First-principles data

- ordered Sn0.5Ge0.5S (Pmm2, No. 25): r2SCAN E_hull 141 meV/atom, cohesion energy 3.52 eV per atom, density of states at the Fermi level 0.02 per eV per atom, bare Sommerfeld coefficient 0.10 mJ/(mol K²), calculated density 4.56 g/cc, formation energy with SOC -0.253 eV per atom
- a-Si0.84Al0.16O1.92: r2SCAN+rVV10 (remark: a learned potential made the glass) vibrational entropy (300 K) 1.71 k_B per atom, zero-point energy 103 meV/atom
- hexagonal niobium diboride (NbB2), +4.5% [1-100]/[11-20] shear strain: PBEsol+DMFT electronic heat capacity coefficient 2.607 mJ/(mol K²) [measured: NbB2 (P6/mmm): Sommerfeld coefficient = 2.22 mJ/(mol K²) (roughly, below 10 K, by relaxation calorimetry, on a polycrystal)]
- Sr5Ga2Bi6 (Pbam, No. 55): r2SCAN+rVV10 E_hull 12 meV/atom, cohesion energy 3.20 eV per atom, density of states at the Fermi level 0.07 per eV per atom, bare Sommerfeld coefficient 2.2 mJ/(mol K²), calculated density 6.81 g/cc, formation energy with SOC -0.807 eV per atom
- Zr3Nb (Cmcm, No. 63): r2SCAN E_hull 85 meV/atom, cohesion energy 5.79 eV per atom, density of states at the Fermi level 1.09 per eV per atom, bare Sommerfeld coefficient 10.24 mJ/(mol K²), calculated density 6.92 g/cc [measured: Nb0.25Zr0.75 (alloy, Im-3m): Sommerfeld coefficient = 6.7 mJ/(mol K²) (polycrystal, arc-melted, annealed at 1000 C)]
- NbWB2 (Pmc21): PBEsol+DMFT electronic heat capacity coefficient 3.884 mJ/(mol K²)
- Ca2RhIrZn (Imm2, No. 44): r2SCAN E_hull 24 meV/atom, cohesion energy 4.12 eV per atom, density of states at the Fermi level 0.47 per eV per atom, bare Sommerfeld coefficient 5.55 mJ/(mol K²), calculated density 7.21 g/cc, formation energy with SOC -0.473 eV per atom
- Zr5Fe2Bi (I4/mcm, No. 140): r2SCAN E_hull 115 meV/atom, cohesion energy 5.14 eV per atom, density of states at the Fermi level 0.77 per eV per atom, bare Sommerfeld coefficient 14.40 mJ/(mol K²), calculated density 7.74 g/cc, formation energy with SOC -0.118 eV per atom
- CaP15 (P-1, No. 2): r2SCAN+rVV10 E_hull 39 meV/atom, cohesion energy 3.62 eV per atom, density of states at the Fermi level 0.29 per eV per atom, bare Sommerfeld coefficient 10.9 mJ/(mol K²), calculated density 2.56 g/cc
- HfTaC2 (P4/mmm, No. 123): PET-OMAD-S (machine-learned potential) entropy at 298.15 K 81.28 J/(mol K)
- ordered Sc3.5Ga1.5N (Cmmm, No. 65): r2SCAN E_hull 53 meV/atom, cohesion energy 4.99 eV per atom, density of states at the Fermi level 0.41 per eV per atom, bare Sommerfeld coefficient 5.82 mJ/(mol K²), calculated density 4.44 g/cc
- TiPt2S3Se3 (P3m1, No. 156): PBEsol+DMFT electronic heat capacity coefficient 1.692 mJ/(mol K²)
- ZrCrB (001) (P4/nmm, No. 129), 6.7 Å thick film: PBEsol+DMFT electronic heat capacity coefficient 6.180 mJ/(mol K²)
- Fe14CoGa (Cmmm, No. 65): r2SCAN E_hull 6 meV/atom, cohesion energy 4.62 eV per atom, density of states at the Fermi level 0.45 per eV per atom, bare Sommerfeld coefficient 17.1 mJ/(mol K²), calculated density 8.02 g/cc
- a-Ta0.54Hf0.25Zr0.21O2.27: r2SCAN+rVV10 (remark: a learned potential made the glass) vibrational entropy (300 K) 2.42 k_B per atom, zero-point energy 70.3 meV/atom
- Rb2MgH4 (Pnma): r2SCAN S_vib at 50 K 35.0 J/(mol K), S_vib at 100 K 76.3 J/(mol K), S_vib at 200 K 135.8 J/(mol K), S_vib at 298 K 179.2 J/(mol K), S_vib at 600 K 272.3 J/(mol K), S_vib at 1000 K 352.8 J/(mol K)
- Ba2MgPd3Sb4 (P-4m2, No. 115): r2SCAN+rVV10 E_hull 15 meV/atom, cohesion energy 3.96 eV per atom, density of states at the Fermi level 0.34 per eV per atom, bare Sommerfeld coefficient 7.9 mJ/(mol K²), calculated density 7.33 g/cc, formation energy with SOC -0.877 eV per atom
- NbVFe4 (F-43m, No. 216): r2SCAN E_hull 107 meV/atom, cohesion energy 4.94 eV per atom, density of states at the Fermi level 0.97 per eV per atom, bare Sommerfeld coefficient 13.68 mJ/(mol K²), calculated density 7.81 g/cc
- amorphous Ge42Se30S28: r2SCAN+rVV10 (remark: a learned potential made the glass) vibrational entropy (300 K) 4.33 k_B per atom, zero-point energy 32.8 meV/atom
- Sr3ScRu2O9 (P-3m1, No. 164): r2SCAN E_hull 9 meV/atom, cohesion energy 5.70 eV per atom, density of states at the Fermi level 0.15 per eV per atom, bare Sommerfeld coefficient 5.4 mJ/(mol K²), calculated density 5.77 g/cc
- 8H-barium manganite (BaMnO3) (P63/mmc, No. 194): r2SCAN+U S_vib at 50 K 9.0 J/(mol K), S_vib at 100 K 29.0 J/(mol K), S_vib at 200 K 70.0 J/(mol K), S_vib at 298 K 105.0 J/(mol K), S_vib at 600 K 181.0 J/(mol K), S_vib at 1000 K 242.0 J/(mol K)
- Sr2AuZnSn2 (P-6m2, No. 187): r2SCAN E_hull 29 meV/atom, cohesion energy 3.19 eV per atom, density of states at the Fermi level 0.50 per eV per atom, bare Sommerfeld coefficient 7.08 mJ/(mol K²), calculated density 6.48 g/cc, formation energy with SOC -0.694 eV per atom
- CrPd5S (P4/mmm, No. 123): r2SCAN E_hull 86 meV/atom, cohesion energy 4.04 eV per atom, density of states at the Fermi level 0.83 per eV per atom, bare Sommerfeld coefficient 13.72 mJ/(mol K²), calculated density 9.63 g/cc
- K3SmU2S6 (C2/m, No. 12): r2SCAN+rVV10 E_hull 1 meV/atom, density of states at the Fermi level 0.06 per eV per atom, bare Sommerfeld coefficient 1.8 mJ/(mol K²), calculated density 4.82 g/cc, total moment (4f moments not included) 6 μB per formula unit, formation energy with SOC -1.888 eV per atom
- YZrRh2 (P4/mmm, No. 123): r2SCAN E_hull 67 meV/atom, cohesion energy 5.98 eV per atom, density of states at the Fermi level 0.72 per eV per atom, bare Sommerfeld coefficient 6.80 mJ/(mol K²), calculated density 8.56 g/cc
- nadorite (PbSbO2Cl): r2SCAN S_vib at 50 K 24.5 J/(mol K), S_vib at 100 K 62.0 J/(mol K), S_vib at 200 K 120.0 J/(mol K), S_vib at 298 K 161.5 J/(mol K), S_vib at 600 K 242.5 J/(mol K), S_vib at 1000 K 305.0 J/(mol K)
- MnPd3Cu4 (I4/mmm): r2SCAN E_hull 64 meV/atom, cohesion energy 4.06 eV per atom, density of states at the Fermi level 0.42 per eV per atom, bare Sommerfeld coefficient 7.92 mJ/(mol K²), calculated density 9.84 g/cc
- TiInBr6 (R-3, No. 148): PBEsol+DMFT electronic heat capacity coefficient 11.456 mJ/(mol K²)
- NiTe5 (Cmmm, No. 65): PBEsol+DMFT electronic heat capacity coefficient 7.758 mJ/(mol K²)
- IrAl4Ge (I41/amd, No. 141): r2SCAN E_hull 0.0 meV/atom, cohesion energy 4.75 eV per atom, density of states at the Fermi level 0.29 per eV per atom, bare Sommerfeld coefficient 4.08 mJ/(mol K²), calculated density 5.85 g/cc, formation energy with SOC -0.515 eV per atom
- Zr5Pb3Ge (P63/mcm, No. 193): r2SCAN E_hull 0.0 meV/atom, cohesion energy 5.11 eV per atom, density of states at the Fermi level 0.56 per eV per atom, bare Sommerfeld coefficient 11.79 mJ/(mol K²), calculated density 9.56 g/cc, formation energy with SOC -0.584 eV per atom
- Ti4GeSi7 (I212121): r2SCAN heat capacity at constant volume (50 K) 22 J/(mol K), heat capacity at constant volume (100 K) 109 J/(mol K), heat capacity at constant volume (200 K) 220 J/(mol K), heat capacity at constant volume (298 K) 259 J/(mol K), heat capacity at constant volume (600 K) 288 J/(mol K), heat capacity at constant volume (1000 K) 295 J/(mol K)